At the SevenNet-l3i5 (machine-learned potential) level, the lanthanum zirconium niobium oxide LaZrNbO6 (P-31c) shows a heat of formation of -3.13 eV per atom.
According to AM05, N2TeZr2 (Immm) (+3% biaxial strain in the (001) plane, other dimensions held) has a median photon energy hν for optical transitions of 3.432 eV.
According to r2SCAN+rVV10, W2Te3Se (Pm) (at 600 K) (remark: metallic, and in good metals electrons carry most of the heat; the lattice part leaves out scattering by electrons, so may be too high) has a κph of 4.0 W/m-K, a κ_lat without phonon-isotope scattering of 4.0 W/m-K, a lattice thermal conductivity of a polycrystal with 100 nm grains of 2.8 W/m-K, a lattice thermal diffusivity (D_lat) of 2.5 mm²/s, a volumetric heat capacity at constant volume of 1.60 MJ/(m³ K) and a heat-capacity-weighted mean anharmonic linewidth relative to frequency (%) of 1.4.
At the r2SCAN level, the calcium neptunium oxide Ca3NpO6 (R-3) shows a size of the spin moment per neptunium atom with spin-orbit interaction included of 0.95 μB.
At the r2SCAN level, the niobium vanadium phosphide NbV15P64 (C2) shows a B0 of 86 GPa.
According to PBEsol, the calcium yttrium selenide Ca2YSe3 (P-3m1) has a density of 4.63 g/cc, a decomposition energy (negative if stable) of 6 meV/atom and a density of states at the Fermi energy of 0.23 per eV per atom.
At the r2SCAN+U level, BFe3O6 (Pnma) shows a volume per atom of 9.6 Å³ per atom. As measured, BFe3O6 (Pnma) has a volume of 9.60 Å³/atom (diffraction).
At the HSE06 level, intermetallic HfFe4Ni (F-43m) shows a density of states N(E) averaged over approximately EF ± 0.4 eV of 0.568 states/eV per atom, a spin polarization near the Fermi level of -41.53 %, a largest atomic spin magnetic moment of 2.933 μB and an energy of mixing ΔE_mix (reference states: HfFe5 and HfNi5, both in space group F-43m) of 152.4 meV/atom.
According to r2SCAN, the strontium rhodium silver antimonide Sr2Rh3AgSb4 (P-4m2) has a Vzz(Sr) of -1.29 ×10²¹ V/m², an EFG asymmetry (Sr) of 0.68, a size of the Sr NMR quadrupolar coupling CQ of 9.50 MHz, a maximum strontium nuclear quadrupole resonance (NQR) frequency of 1.52 MHz, a Vzz(Ag) of 1.62 ×10²¹ V/m² and an EFG asymmetry (Ag) of 0.00.
According to HSE06, I6KLi2Sb (R-3) has a theoretical energy band gap of 3.30 eV.
According to r2SCAN, the lithium scandium ruthenium oxide LiSc2RuO6 (P21/c) has a conduction-band effective mass of 4.70 m_e.
According to r2SCAN, intermetallic Rh2VIn (P4/mmm) (remark: With all its spins parallel, the crystal lies 12 meV per spin above this order in r2SCAN, which is far more than in the model. So its spins don't follow the model, and none of these values can be relied on) has a ⟨μ_spin(V)⟩ including induced moments of 1 μB.